{"compound": "Ra₄SbP₃H₄", "space_group": "R3m, No. 160", "method": "DFT (PBEsol)", "remark": "without LO-TO splitting", "top optical phonon [cm⁻¹]": 2106}
{"compound": "Pb₃Zn₅S₈", "space_group": "P3m1, No. 156", "method": "PET-OMat-S (machine-learned potential)", "remark": "without LO-TO splitting", "top optical phonon [cm⁻¹]": 307}
{"compound": "TiNbNi₂Zn₂", "space_group": "P3̄m1, No. 164", "method": "PET-OMat-S (machine-learned potential)", "remark": "without LO-TO splitting", "top optical phonon [cm⁻¹]": 314}
{"compound": "CdI2-type SiS₂", "system": "-1% strain applied along the [112̄0] axis", "method": "PBEsol+D3(BJ)", "remark": "without LO-TO splitting", "top optical phonon [cm⁻¹]": 590, "experiment": "unstrained SiS2 (bulk chain structure of edge-sharing tetrahedra, Ibam): highest zone-centre phonon 630 cm⁻¹ (Raman)"}
{"compound": "cubic Ti₂C", "method": "DFT (r2SCAN)", "remark": "without LO-TO splitting", "top optical phonon [cm⁻¹]": 721}
{"compound": "NaAgTe", "space_group": "F4̄3m, No. 216", "method": "PET-MAD-S 1.6 (machine-learned potential)", "remark": "without LO-TO splitting", "top optical phonon [cm⁻¹]": 178}
{"compound": "As₂O₂Cl₆", "space_group": "P2₁/c, No. 14", "method": "r2SCAN+rVV10", "remark": "without LO-TO splitting", "top optical phonon [cm⁻¹]": 784}
{"compound": "Ca₂InPN₄", "space_group": "Pmn2₁, No. 31", "method": "DFT (PBEsol)", "remark": "without LO-TO splitting", "top optical phonon [cm⁻¹]": 918}
{"compound": "NASICON-type NaSn₂(PO₄)₃", "space_group": "R3̄, No. 148", "method": "DFT (r2SCAN)", "remark": "without LO-TO splitting", "top optical phonon [cm⁻¹]": 1217}
{"compound": "MgTiSiO₅", "space_group": "Cc, No. 9", "method": "DFT (r2SCAN)", "remark": "without LO-TO splitting", "top optical phonon [cm⁻¹]": 1009}
{"compound": "Ru₄RhNi", "space_group": "P3m1, No. 156", "method": "DFT (PBEsol)", "remark": "without LO-TO splitting", "top optical phonon [cm⁻¹]": 274}
{"compound": "RbLiCd₃O₄", "space_group": "Cm, No. 8", "method": "DFT (r2SCAN)", "remark": "without LO-TO splitting", "top optical phonon [cm⁻¹]": 519}
{"compound": "Cs₂CdP₂O₇", "space_group": "Pnma, No. 62", "method": "DFT (r2SCAN)", "remark": "without LO-TO splitting", "top optical phonon [cm⁻¹]": 1196}
{"compound": "LaMnOSe₂", "space_group": "C2/m, No. 12", "method": "DFT (r2SCAN)", "remark": "without LO-TO splitting", "top optical phonon [cm⁻¹]": 474}
{"compound": "CdPb₄S₂Se₃", "space_group": "Imm2, No. 44", "system": "using the CdHg₄S₂Se₃ cell parameters", "method": "PET-MAD-S 1.6 (machine-learned potential)", "remark": "without LO-TO splitting", "top optical phonon [cm⁻¹]": 287}
{"compound": "YB₁₂", "space_group": "Fm3̄m, No. 225", "method": "DFT (r2SCAN)", "remark": "without LO-TO splitting", "top optical phonon [cm⁻¹]": 1048}
{"compound": "MgCl2", "system": "sheet, -0.5% biaxial strain in its plane", "method": "HSE12s", "remark": "without LO-TO splitting", "top optical phonon [cm⁻¹]": 407}
{"compound": "Ca₂Pb", "space_group": "Fm3̄m, No. 225", "method": "hybrid DFT (HSE06)", "remark": "without LO-TO splitting", "top optical phonon [cm⁻¹]": 172}
{"compound": "In₃Al₂N₅", "space_group": "R3m, No. 160", "method": "DFT (PBEsol)", "remark": "without LO-TO splitting", "top optical phonon [cm⁻¹]": 765}
{"compound": "La₂AuO₂", "space_group": "I4/mmm, No. 139", "method": "MACE-MPA-0 (machine-learned potential)", "remark": "without LO-TO splitting", "top optical phonon [cm⁻¹]": 390}
{"compound": "Nb7B6C3", "space_group": "Cmmm", "method": "DFT (r2SCAN)", "remark": "without LO-TO splitting", "top optical phonon [cm⁻¹]": 783}
{"compound": "Sr₂PtN₂", "space_group": "I4/mmm, No. 139", "method": "DFT (r2SCAN)", "remark": "without LO-TO splitting", "top optical phonon [cm⁻¹]": 743}
{"compound": "AlB2-type VB₂", "space_group": "P6/mmm, No. 191", "system": "under biaxial strain of -2.4% in the (0001) plane", "method": "WC", "remark": "without LO-TO splitting", "top optical phonon [cm⁻¹]": 1025}
{"compound": "Cd₃Hg₃TeS₃Se₂", "space_group": "Cm, No. 8", "method": "SevenNet-l3i5 (machine-learned potential)", "remark": "without LO-TO splitting", "top optical phonon [cm⁻¹]": 251}
{"compound": "Hf₂Pt₃", "space_group": "I4/mmm, No. 139", "method": "hybrid DFT (HSE06)", "remark": "without LO-TO splitting", "top optical phonon [cm⁻¹]": 176}
{"compound": "ZrSnSSe₃", "space_group": "P3m1, No. 156", "system": "at a pressure of 0.5 GPa", "method": "r2SCAN+D3(BJ)", "remark": "without LO-TO splitting", "top optical phonon [cm⁻¹]": 312}
{"compound": "Bi₂Cu(SeO₃)₄", "space_group": "P2₁/c, No. 14", "method": "DFT (r2SCAN)", "remark": "without LO-TO splitting", "top optical phonon [cm⁻¹]": 830}
{"compound": "MnZn₄Cd₂", "space_group": "I4/mmm, No. 139", "method": "DFT (PBEsol)", "remark": "not the ground state; without LO-TO splitting", "top optical phonon [cm⁻¹]": 247}
{"compound": "Mn2N", "space_group": "P63/mmc", "system": "at 4 GPa", "method": "hybrid DFT (HSE06)", "remark": "without LO-TO splitting", "top optical phonon [cm⁻¹]": 642}
{"compound": "ScPt₅Sb", "space_group": "P4/mmm, No. 123", "method": "MACE-MPA-0 (machine-learned potential)", "remark": "without LO-TO splitting", "top optical phonon [cm⁻¹]": 233}
{"compound": "La₂Ag₂O₅", "space_group": "C2/m, No. 12", "system": "at a pressure of 2 GPa", "method": "DFT (r2SCAN)", "remark": "without LO-TO splitting", "top optical phonon [cm⁻¹]": 560}
{"compound": "MgZn6S7", "space_group": "R3m", "method": "DFT (PBEsol)", "remark": "without LO-TO splitting", "top optical phonon [cm⁻¹]": 403}